Computed values

Ni11 S24 (space group P2/m) (double counting: fixed, kelvin: 600) was studied in PBEsol+DMFT at 600 K with a fixed double counting, where its smaller of the magnetic-ion shares of the valence and conduction band edge states in DMFT, taken as 0 when no gap exists or a wide band sets it equals 0.00 % and its electronic heat capacity coefficient by DMFT equals 102 mJ/(mol K²).

Nb1 O8 Rh1 Sr4 (space group Cmmm) was studied in r²SCAN, where its isochoric heat capacity CV at T = 50 K equals 59 J/(mol K), its isochoric heat capacity CV at T = 100 K equals 144 J/(mol K), its isochoric heat capacity CV at T = 200 K equals 241 J/(mol K), its isochoric heat capacity CV at T = 298 K equals 286 J/(mol K), its isochoric heat capacity CV at T = 600 K equals 329 J/(mol K) and its isochoric heat capacity CV at T = 1000 K equals 342 J/(mol K).

Cu6 F12 Rh1 (space group R-3) was studied in r2SCAN+U, where its energy above the convex hull equals 138 meV atom⁻¹, its Fermi-level density of states equals 0.43 per eV per atom, its Sommerfeld parameter γ from the bare DOS at EF equals 19.2 mJ/(mol K²) and its ρ equals 5.31 g cm⁻³.

Al1 La6 Zn3 (space group P21/m) was studied in r²SCAN, where its energy above the convex hull equals 33 meV atom⁻¹, its atomization energy per atom equals 3.43 eV per atom, its Fermi-level density of states equals 0.84 per eV per atom, its Sommerfeld parameter γ from the bare DOS at EF equals 19.7 mJ/(mol K²) and its ρ equals 6.18 g cm⁻³.

Within r2SCAN+rVV10, Nb1 S2 (space group P-6m2) is found to have an energy above the convex hull of 0.0 meV atom⁻¹, a Fermi-level density of states of 0.49 per eV per atom, a Sommerfeld parameter γ from the bare DOS at EF of 3.45 mJ/(mol K²) and a ρ of 4.42 g cm⁻³. When Nb1 S2 (P63/mmc) is measured, the Sommerfeld coefficient is 18.39 mJ/(mol K²) (below 10 K, from the heat capacity, on a polycrystal). When Nb1 S2 (rhombohedral, R3m) is measured, the density is 4.4 g/cm³ (298 K).

Ge1 Mn1 Pt2 (space group Cmcm) was studied in r²SCAN, where its energy above the convex hull equals 79 meV atom⁻¹, its atomization energy per atom equals 5.15 eV per atom, its Fermi-level density of states equals 0.25 per eV per atom, its Sommerfeld parameter γ from the bare DOS at EF equals 2.40 mJ/(mol K²), its ρ equals 13.74 g cm⁻³ and its formation energy per atom including spin-orbit coupling equals -0.505 eV per atom.

Within r²SCAN, Ag1 Cr4 In1 Se8 (space group F-43m) is found to have an isochoric heat capacity CV at T = 50 K of 99 J/(mol K), an isochoric heat capacity CV at T = 100 K of 218 J/(mol K), an isochoric heat capacity CV at T = 200 K of 305 J/(mol K), an isochoric heat capacity CV at T = 298 K of 328 J/(mol K), an isochoric heat capacity CV at T = 600 K of 343 J/(mol K) and an isochoric heat capacity CV at T = 1000 K of 347 J/(mol K).

Within r²SCAN, La3 S6 Sc1 (space group Pnnm) is found to have a vibrational entropy at 50 K of 28 J/(mol K), a vibrational entropy at 100 K of 97 J/(mol K), a vibrational entropy at 200 K of 224 J/(mol K), a vibrational entropy at 298 K of 313 J/(mol K), a vibrational entropy at 600 K of 481 J/(mol K) and a vibrational entropy at 1000 K of 607 J/(mol K).

Within r²SCAN, Au7 La1 Zn5 (space group Imm2) is found to have an energy above the convex hull of 20 meV atom⁻¹, an atomization energy per atom of 3.11 eV per atom, a Fermi-level density of states of 0.34 per eV per atom, a Sommerfeld parameter γ from the bare DOS at EF of 10.4 mJ/(mol K²), a ρ of 13.48 g cm⁻³ and a formation energy per atom including spin-orbit coupling of -0.401 eV per atom.

Be2 Ga2 O5 (space group Ima2) was studied in r2SCAN, harmonic, at constant volume, where its constant-volume heat capacity at 298 K (r2SCAN, harmonic approximation) equals 146.7 J/(mol K).

Ag3 Ca2 Ga1 Ge4 (space group P-4m2) was studied in r²SCAN, where its energy above the convex hull equals 82 meV atom⁻¹, its atomization energy per atom equals 3.39 eV per atom, its Fermi-level density of states equals 0.25 per eV per atom, its Sommerfeld parameter γ from the bare DOS at EF equals 5.8 mJ/(mol K²) and its ρ equals 6.22 g cm⁻³.

Within r²SCAN, Cr4 Ru1 W1 (space group F-43m) is found to have an energy above the convex hull of 287 meV atom⁻¹, an atomization energy per atom of 4.43 eV per atom, a Fermi-level density of states of 0.83 per eV per atom, a Sommerfeld parameter γ from the bare DOS at EF of 11.76 mJ/(mol K²), a ρ of 10.91 g cm⁻³ and a formation energy per atom including spin-orbit coupling of 0.275 eV per atom.

Ba2 O3 Pb1 (space group P-1) was studied in r²SCAN, where its isochoric heat capacity CV at T = 50 K equals 49.8 J/(mol K), its isochoric heat capacity CV at T = 100 K equals 88.8 J/(mol K), its isochoric heat capacity CV at T = 200 K equals 122.4 J/(mol K), its isochoric heat capacity CV at T = 298 K equals 135.0 J/(mol K), its isochoric heat capacity CV at T = 600 K equals 145.8 J/(mol K) and its isochoric heat capacity CV at T = 1000 K equals 148.2 J/(mol K).

Within r²SCAN, Pd15Zn4Sb (space group P4/mmm) is found to have an energy above the convex hull of 51 meV atom⁻¹, an atomization energy per atom of 3.83 eV per atom, a Fermi-level density of states of 0.88 per eV per atom, a Sommerfeld parameter γ from the bare DOS at EF of 41.2 mJ/(mol K²), a ρ of 11.06 g cm⁻³ and a formation energy per atom including spin-orbit coupling of -0.330 eV per atom.

As4 Au1 Fe1 (space group P2/m) was studied in PBEsol+DMFT, where its Sommerfeld constant equals 7.788 mJ/(mol K²).

Within PET-OMAD-S (machine-learned potential), Al1 F6 Rh1 (space group R-3) is found to have an average linear thermal expansion coefficient at 300 K of 14.80 ×10⁻⁶ K⁻¹, an in-plane (⊥ c) coefficient of linear thermal expansion at 300 K of 21.23 ×10⁻⁶ K⁻¹, a linear thermal expansion coefficient parallel to the c axis at 300 K of 1.938 ×10⁻⁶ K⁻¹, a macroscopic Grüneisen parameter at 300 K of 0.695, a Cp (300 K) of 156.72 J/(mol K) and an entropy at 298.15 K of 151.28 J/(mol K).

Within r²SCAN, Ca2 Ni2 Si1 (space group Fdd2) is found to have an energy above the convex hull of 12 meV atom⁻¹, an atomization energy per atom of 4.06 eV per atom, a Fermi-level density of states of 0.38 per eV per atom, a Sommerfeld parameter γ from the bare DOS at EF of 4.45 mJ/(mol K²) and a ρ of 4.03 g cm⁻³.

Within r²SCAN, Hf1 Mn9 Ti2 (space group C2/m) is found to have an atomization energy per atom of 3.76 eV per atom, a Fermi-level density of states of 0.58 per eV per atom, a Sommerfeld parameter γ from the bare DOS at EF of 16.4 mJ/(mol K²), a ρ of 7.31 g cm⁻³ and a formation energy per atom including spin-orbit coupling of -0.032 eV per atom.

Co4 P2 Zr1 (space group P42/mnm) was studied in PBEsol+DMFT, where its Sommerfeld constant equals 31.668 mJ/(mol K²).

Within r²SCAN, Ge2 Rh1 Zn2 (space group C2/m) is found to have an energy above the convex hull of 158 meV atom⁻¹, an atomization energy per atom of 3.35 eV per atom, a Fermi-level density of states of 0.28 per eV per atom, a Sommerfeld parameter γ from the bare DOS at EF of 3.35 mJ/(mol K²) and a ρ of 7.93 g cm⁻³.

Ca5 Rh3 (space group P63/mcm) was studied in r²SCAN, where its energy above the convex hull equals 62 meV atom⁻¹, its atomization energy per atom equals 3.64 eV per atom, its Fermi-level density of states equals 0.44 per eV per atom, its Sommerfeld parameter γ from the bare DOS at EF equals 8.32 mJ/(mol K²) and its ρ equals 4.42 g cm⁻³.

Within r²SCAN, Nd1 O19 Ta7 (space group P-6c2) is found to have an isochoric heat capacity CV at T = 50 K of 81 J/(mol K), an isochoric heat capacity CV at T = 100 K of 211 J/(mol K), an isochoric heat capacity CV at T = 200 K of 400 J/(mol K), an isochoric heat capacity CV at T = 298 K of 502 J/(mol K), an isochoric heat capacity CV at T = 600 K of 618 J/(mol K) and an isochoric heat capacity CV at T = 1000 K of 651 J/(mol K).

Within r2SCAN+rVV10, Ag1 Ge1 Sn2 Te4 (space group P2/m) is found to have an energy above the convex hull of 20 meV atom⁻¹, an atomization energy per atom of 3.19 eV per atom, a Fermi-level density of states of 0.25 per eV per atom, a Sommerfeld parameter γ from the bare DOS at EF of 4.80 mJ/(mol K²), a ρ of 6.89 g cm⁻³ and a formation energy per atom including spin-orbit coupling of -0.164 eV per atom.

Cu2 Mg1 Rh1 (space group I-4m2) was studied in PBEsol+DMFT, where its Sommerfeld constant equals 4.140 mJ/(mol K²).

Within r²SCAN, Ge1 Rh1 Zn1 (space group I4/mmm) is found to have an energy above the convex hull of 83 meV atom⁻¹, an atomization energy per atom of 3.93 eV per atom, a Fermi-level density of states of 0.40 per eV per atom, a Sommerfeld parameter γ from the bare DOS at EF of 2.85 mJ/(mol K²) and a ρ of 8.94 g cm⁻³.

Within r2SCAN+rVV10, As1 Au1 Ba2 (space group Fm-3m) is found to have a vibrational entropy at 50 K of 49.2 J/(mol K), a vibrational entropy at 100 K of 104.4 J/(mol K), a vibrational entropy at 200 K of 169.6 J/(mol K), a vibrational entropy at 298 K of 208.8 J/(mol K), a vibrational entropy at 600 K of 278.0 J/(mol K) and a vibrational entropy at 1000 K of 328.8 J/(mol K).

Ag1 C1 Mn1 Y2 (space group P4/mmm) was studied in r²SCAN, where its energy above the convex hull equals 0.0 meV atom⁻¹, its atomization energy per atom equals 4.77 eV per atom, its Fermi-level density of states equals 0.38 per eV per atom, its Sommerfeld parameter γ from the bare DOS at EF equals 4.45 mJ/(mol K²) and its ρ equals 6.04 g cm⁻³.

In1 Sc1 Y2 (space group Imm2) was studied in r²SCAN, where its energy above the convex hull equals 60 meV atom⁻¹, its atomization energy per atom equals 3.98 eV per atom, its Fermi-level density of states equals 0.94 per eV per atom, its Sommerfeld parameter γ from the bare DOS at EF equals 8.88 mJ/(mol K²) and its ρ equals 5.03 g cm⁻³.

Within r²SCAN, LiMg2Ga (space group Fm-3m) is found to have an energy above the convex hull of 3 meV atom⁻¹, an atomization energy per atom of 2.16 eV per atom, a Fermi-level density of states of 0.22 per eV per atom, a Sommerfeld parameter γ from the bare DOS at EF of 2.08 mJ/(mol K²) and a ρ of 2.87 g cm⁻³.

Co8Li3ZnGe4 (space group I4/mmm) was studied in PBEsol+DMFT, where its Sommerfeld constant equals 21.18 mJ/(mol K²).

Within r²SCAN, Ni4 Si1 (space group I4/m) is found to have an energy above the convex hull of 57 meV atom⁻¹, an atomization energy per atom of 4.95 eV per atom, a Fermi-level density of states of 0.88 per eV per atom, a Sommerfeld parameter γ from the bare DOS at EF of 10.40 mJ/(mol K²) and a ρ of 8.37 g cm⁻³.

Within r²SCAN, Ga10 La2 Zn1 (space group I4/mmm) is found to have an energy above the convex hull of 8 meV atom⁻¹, an atomization energy per atom of 3.35 eV per atom, a Fermi-level density of states of 0.26 per eV per atom, a Sommerfeld parameter γ from the bare DOS at EF of 7.9 mJ/(mol K²) and a ρ of 6.71 g cm⁻³.